First-principles data

Q: What does optB88-vdW give for EuZn2P2 [P-3m1, #164]?
A: The net moment is 1.40 μB/atom.
Experiment gives EuZn2P2 (P-3m1) a saturation moment per atom of 1.4 μB (trigonal anti-La2O3 (CaAl2Si2) type, single crystal, in a saturating field, magnetisation versus field).

Q: What does DFT-PBEsol give for BaHfV2O8 [P-3m1, #164]?
A: The shear modulus (Hill average) is 28.14 GPa, the Young's modulus (Hill average) is 74.50 GPa, the elastic constant C11 is 131.3 GPa and the elastic constant C12 is 67.15 GPa.

Task: estimate the DFT-r2SCAN result for La2Cu3ZnGa4 [P-4m2, #115].
Answer: plasma frequency 4.82 eV, rms Fermi velocity 5.87 ×10⁵ m/s, resistivity times mean free path 13.1 ×10⁻¹⁶ Ω m², lowest plasma frequency 4.08 eV, highest plasma frequency 5.15 eV and resistivity times mean free path along best axis 11.6 ×10⁻¹⁶ Ω m²

Task: estimate the r2SCAN + SOC result for TiMoNi14 [P4/mmm].
Answer: spin magnetisation 0.33 T

Task: estimate the r2SCAN+rVV10 result for Rh3SBr7 [P3m1, #156].
Answer: mean electron mass 1.20 m_e

Q: What does DFT-r2SCAN give for ScCoPdIn [P4/nmm]?
A: The density is 8.22 g/cm³, the energy above competing phases is 34 meV/atom, the cohesive energy is 4.39 eV/atom and the states at Fermi level is 0.38 per eV per atom.

Q: What does r2SCAN + SOC give for Zr2NiRuBi2 [I-42d] (remark: The undoped crystal's own electrons and holes change the coefficient by 10 μV/K or more up to 10¹⁸ per cm³ at 600 K and up to 10¹⁹ at 900 K, and the second set's often at heavier doping and lower temperature too. Those values, of which some even have their sign reversed, hang on the gap, and on giving electrons and holes the same relaxation time. HSE06 gives these bands a gap of 0.67 eV)?
A: The undoped carriers of each sign (300 K) is 7.7e+14 per cm³, the undoped carriers of each sign (600 K) is 5e+17 per cm³ and the undoped carriers of each sign (900 K) is 6.8e+18 per cm³.

Task: estimate the DFT-r2SCAN result for FrNa2AsS4 [I-42m, #121] ((100) biaxial strain, ε = +0.75%).
Answer: lattice constant c 8.981 Å, density 3.326 g/cm³, mean distance to the nearest neighbour 2.516 Å, shortest distance from Na to its first shell of neighbours 2.845 Å, longest distance from Na to its first shell of neighbours 2.872 Å and strain normal to the (100) plane -0.566 %

Task: estimate the DFT-r2SCAN result for V5Cr5Ge6 [Cm, #8].
Answer: plasma frequency 1.45 eV, rms Fermi velocity 1.49 ×10⁵ m/s, resistivity times mean free path 37.2 ×10⁻¹⁶ Ω m², lowest plasma frequency 1.26 eV, highest plasma frequency 1.65 eV and resistivity times mean free path along best axis 30.8 ×10⁻¹⁶ Ω m²

Q: What does DFT-r2SCAN give for a substitutional lanthanum impurity at the calcium site complexed with hydrogen in an interstitial position (La_Ca–H_i) in CaF2 (calcium fluoride) [Fm-3m, #225] (remark: La_Ca–H_i(+2) is lower with its parts further apart)?
A: The transition level above valence band (+2/0) is 3.72 eV.

Q: What does r2SCAN+rVV10 give for the La2InBi5 (221) surface [Cmmm, #65] (LaBi-terminated, with InBi3 beneath)?
A: The tensile surface stress averaged over directions is 1.0 N/m.

Q: What does DFT (LDA) give for CaSO4 (calcium sulfate) [I4_1/amd, #141]?
A: The energy of formation is -2.57 eV/atom.
Experiment gives CaSO4 (anhydrite, Cmcm) a formation enthalpy of -342.4 kcal/mol (298 K).

Q: What does DFT-r2SCAN give for spinel MgTi2O4 (spin-restricted)?
A: The density is 4.05 g/cm³, the cohesive energy is 6.28 eV/atom and the states at Fermi level is 0.631 per eV per atom.
As measured, MgTi2O4 (spinel, Fd-3m) has a density of 4.05 g/cm³ (pycnometry).

Task: estimate the DFT-r2SCAN result for Nb3IrN [Cmcm, #63] (remark: elastically unstable).
Answer: elastic constant (C11) 336 GPa, elastic constant (C12) 217 GPa, elastic constant (C13) 210 GPa, elastic constant (C22) 355 GPa, elastic constant (C23) 193 GPa and elastic constant (C33) 408 GPa

Task: estimate the DFT-HSE06 result for TaRh [Pmma, #51].
Answer: density of states within about 0.2 eV of the Fermi level 0.628 states/eV per atom and mean Fermi velocity 5.288 10⁵ m/s

Q: What does DFT-r2SCAN give for the PrNiGe2 (131) surface [Cmcm, #63] (Ni-terminated, with Ge beneath)?
A: The outer atoms move out from slab middle (Ni) is -0.47 Å.